Computed values

w-BN (P63mc), +2.25% shear strain between [11-20] and [0001] by HSE06 -> calculated smallest direct gap 9.927 eV [expt.: BN (hexagonal (layered), P63/mmc): smallest direct gap = 6.42 eV (film, 300 K, photocurrent excitation spectroscopy)]